According to SOGGA, YCoSi [P4/nmm, No. 129] has a D(E) averaged from about 0.2 eV below to about 0.2 eV above EF of 0.946 states/eV per atom, a spin polarization P close to the Fermi level of 7.62 % and a largest on-site spin moment of 0.048 Bohr magnetons.
According to LDA (VWN), GaAlNAs [Pmm2] has a D(E) averaged from about 0.2 eV below to about 0.2 eV above EF of 0.159 states/eV per atom and a mean carrier speed at the Fermi energy of 3.493 10⁵ m/s.
At the r2SCAN meta-GGA level, the (100) surface of BaPdP [I41md] (8.7 Å film) shows a D(E) averaged from about 0.2 eV below to about 0.2 eV above EF of 0.689 states/eV per atom.
According to DFT-LDA, WMoIrRh [Pmmm, No. 47] has a D(E) averaged from about 0.2 eV below to about 0.2 eV above EF of 0.491 states/eV per atom and a mean carrier speed at the Fermi energy of 7.173 10⁵ m/s.
According to SCAN, SbRh3 [Pm-3m] (+1.2% biaxial strain in the (001) plane) has a D(E) averaged from about 0.2 eV below to about 0.2 eV above EF of 0.451 states/eV per atom, a mean carrier speed at the Fermi energy of 3.718 10⁵ m/s, an elastic strain energy of 7.145 meV/atom and an average of the two in-plane principal stresses (tension taken as positive) of 4.174 GPa.
According to WC, RuPb [Pm-3m, No. 221] (remark: doubtful) has a D(E) averaged from about 0.2 eV below to about 0.2 eV above EF of 0.301 states/eV per atom.
At the HSE06 hybrid DFT level, In3GaN3Sb [Pmm2, No. 25] shows a D(E) averaged from about 0.2 eV below to about 0.2 eV above EF of 0.112 states/eV per atom, a GH of 34.91 GPa, a Hill Young's modulus EH of 93.41 GPa, a Poisson's ratio νH in the Hill approximation of 0.338, a polycrystalline longitudinal elastic wave velocity vl of 4.582 km/s and a shear sound speed (polycrystalline) of 2.266 km/s.
According to HSE12s, a (110) slab of Y4Au3Zn [P4/mmm, No. 123] (thickness t = 12.6 Å) has a D(E) averaged from about 0.2 eV below to about 0.2 eV above EF of 0.618 states/eV per atom.
At the DFT-LDA level, V5Cr4Zn [P4/mmm, No. 123] shows a D(E) averaged from about 0.2 eV below to about 0.2 eV above EF of 0.884 states/eV per atom.
At the HSE06 hybrid DFT level, CoNiCuAl3 [P3m1] (+1.6% biaxial strain in the (11-20) plane, other dimensions held) shows a D(E) averaged from about 0.2 eV below to about 0.2 eV above EF of 0.273 states/eV per atom.
At the DFT (PBEsol) level, La4CuAl [P4/mmm, No. 123] (remark: doubtful) shows a D(E) averaged from about 0.2 eV below to about 0.2 eV above EF of 1.042 states/eV per atom.
At the LAK level, TiAl2Si2 [P-3m1, No. 164] (at the lattice parameters of ScAl2Si2) shows a D(E) averaged from about 0.2 eV below to about 0.2 eV above EF of 0.470 states/eV per atom.
According to DFT-LDA, Zr4N3 [R3m] (-0.8% biaxial strain in the (0001) plane) (remark: doubtful: the average over energy may be far from the value at the Fermi level itself, and can even change the other way) has a D(E) averaged from about 0.2 eV below to about 0.2 eV above EF of 0.613 states/eV per atom.
As measured, Mn2AlB2 (Cmmm) has an ordered moment of 0.71 μB (for Mn, at 1.6 K, by neutron diffraction). According to HSEsol, Mn2AlB2 MAB phase [Cmmm] (remark: doubtful: the run may have ended in a false, metastable or unconverged electronic or spin state) has a D(E) averaged from about 0.2 eV below to about 0.2 eV above EF of 0.104 states/eV per atom, a spin polarization P close to the Fermi level of 99.56 % and a largest on-site spin moment of 0.612 Bohr magnetons.
At the optPBE-vdW level, ZrMo2VSi4 [Pmm2] shows a D(E) averaged from about 0.2 eV below to about 0.2 eV above EF of 0.624 states/eV per atom.
At the DFT (PBEsol) level, Y3TiO [Pm-3m, No. 221] shows a D(E) averaged from about 0.2 eV below to about 0.2 eV above EF of 1.306 states/eV per atom, a spin polarization P close to the Fermi level of 5.25 %, a GH of 41.94 GPa, a Hill Young's modulus EH of 106.0 GPa, a single-crystal elastic constant C11 of 110.4 GPa and a single-crystal elastic constant C12 of 57.09 GPa.